formula & space group & system & experimental value & functional & remark & result \\
\hline
YHI2 & #160 & - & - & r2SCAN+rVV10 & - & χ (monolayer) 2.69 eV; geometric thickness of one layer (without vdW radii) 4.23 Å; layer strain upon isolation from the bulk 0.0 %; centre-to-centre layer separation in the crystal 7.72 Å; shortest interatomic distance between layers 4.19 Å \\
Au4Ge4Bi3Sb & #156 & - & - & BEEF-vdW & - & enthalpy of formation 0.11 eV per atom \\
Pt3InGa2 & P21/m & - & - & DFT-r2SCAN & - & volume-normalised absorption cross-section of a small spherical particle in water over 400–700 nm 16 μm²/μm³; volume-normalised absorption cross-section of a small spherical particle in water over 700–1350 nm 5.5 μm²/μm³ \\
Ca4AgAl3 & #25 & - & - & DFT-r2SCAN & - & Ag 4d PDOS per atom integrated over occupied states 9.8; occupied Ag 4d band centre relative to E_F -5.19 eV; Al 3p PDOS per atom integrated over occupied states 3.0; occupied Al 3p band centre relative to E_F -1.62 eV \\
BN & #187 & +3% uniaxial strain along [1-100] & - & HLE16 & doubtful & m_h* (harmonic average over directions) 1.849 m₀ \\
La15GdO24 & #5 & at 300 K & - & DFT-r2SCAN & - & lattice thermal conductivity κ_L in the a direction 5.7 W m⁻¹ K⁻¹; lattice contribution to the b-axis thermal conductivity 6.2 W m⁻¹ K⁻¹; lattice part of the thermal conductivity along c 6.0 W m⁻¹ K⁻¹ \\
C6H10N4O4 & #2 & - & - & r2SCAN with spin–orbit coupling & - & valence-band spin splitting 0.00 meV; valence-band linear Rashba/Dresselhaus spin-splitting coefficient 0.00 eV Å; spin-orbit-induced spin splitting in the conduction band 0.00 meV; spin-splitting strength α in the conduction band 0.00 eV Å \\
CuInTiS4 & Imma & (110) surface, ending in Cu over InTiS4 & - & DFT-r2SCAN & - & E_vac − E_F 5.17 eV \\
CaFeO2Cl & C2/m & - & - & r2SCAN+U & - & principal component of the electric field gradient at the chlorine site 1.77 ×10²¹ V/m²; electric field gradient asymmetry η at the chlorine nucleus 1; abs(C_Q) for Cl 3.50 MHz; highest Cl NQR frequency 2.02 MHz \\
CH3N3O2S & #2 & at 1 GPa & CH3N3O2S (P-1): a = 5.624, b = 5.95, c = 7.633 Å (single crystal, 120 K, single-crystal X-ray diffraction, on the paper's own axes) & r2SCAN+D3(BJ) & - & a-axis lattice constant 5.515 Å; b lattice parameter 5.773 Å; c lattice constant 7.330 Å; volumetric mass density 1.928 g/cm³; average nearest-neighbor distance 1.213 Å; shortest O nearest-neighbour distance 1.433 Å \\
Nb3Mo3AlSi & #146 & - & - & DFT-r2SCAN & - & calculated E_gap 0.00 eV \\
SrMg2Sb2 & #164 & O-for-Sb substitution (O_Sb), in the growth that favours it most & - & r2SCAN+rVV10 with HSE06 band edges & - & formation energy for E_F in the middle of the band gap 2.58 eV \\
CaY2S4 & #62 & - & - & DFT-HSE06 & - & ion-clamped dielectric constant 5.28; optical index n 2.30; optical birefringence 0.091; optical reflectivity at photon energies below E_g 0.155; electronic polarizability α_e 23.3 Å³ per formula unit \\
Sc5AsSe5 & #12 & - & - & DFT-r2SCAN & - & Fermi-level density of states 0.34 per eV per atom \\
Cd5In2Te8 & I-4m2 & - & - & DFT-r2SCAN & - & magnetization M 0.00 μB per atom \\
calcium oxyapatite (Ca10O(PO4)6) & - & - & - & DFT-r2SCAN & signs depend on the cell's orientation & second-order nonlinear coefficient d11 -0.92 pm/V; second-order nonlinear coefficient d22 0.52 pm/V \\
LiAlTe2 & #122 & at 300 K & - & r2SCAN+rVV10 & - & lattice thermal conductivity along the a axis within a single 100 nm grain 3.1 W m⁻¹ K⁻¹; lattice thermal conductivity along the b axis within a single 100 nm grain 3.1 W m⁻¹ K⁻¹; κ_L along c in a single 100 nm grain 3.9 W m⁻¹ K⁻¹ \\
SnPt2SSe5 & #156 & neutral antisite Se on the Pt sublattice (Se_Pt) (next to 6 Se), 36-atom cell, from the pure elements & - & rev-vdW-DF2 & doubtful: it includes the strain energy of another functional's geometry & defect formation energy 1.43 eV \\
V6CrHg2 & I4/mmm & - & - & DFT-r2SCAN & - & bulk modulus 111 GPa \\
Y4GaI5 & #12 & - & - & r2SCAN+rVV10 & - & Y 4d contribution to N(E_F) in states per eV per Y atom 0.99; Ga 4s contribution to N(E_F) in states per eV per Ga atom 0.002; Ga 4p contribution to N(E_F) in states per eV per Ga atom 0.10; I 5p contribution to N(E_F) in states per eV per I atom 0.050 \\
CeFe9Si4 & #140 & - & - & DFT-r2SCAN & - & ρλ product along the least favorable axis 22.7 ×10⁻¹⁶ Ω m²; degree of spin polarization of the current 76 % \\
AgH4WNS4 & #82 & - & - & DFT (LDA) & - & volume per atom 15.3 Å3/atom \\
Cs2Mo2O5(HAsO4)2·H2O & #2 & - & - & DFT-r2SCAN & - & shortest H–O distance 0.97 Å; shortest As–O distance 1.66 Å; shortest Mo–O distance 1.70 Å; shortest Cs–O distance 3.02 Å \\
Ba2InGe & #38 & - & - & DFT-r2SCAN & - & ρλ product along the least favorable axis 190 ×10⁻¹⁶ Ω m²; degree of spin polarization of the current 7 % \\